Computed values

La4Ti3O12 (R-3)
functional: r²SCAN
300 K volume: 12.48 Å³ per atom
ρ(300 K): 6.24 g/cm^3
bulk modulus without zero-point or thermal effects: 163 GPa
bulk modulus (0 K): 159 GPa
observed: volume 12.33 Å³/atom (diffraction)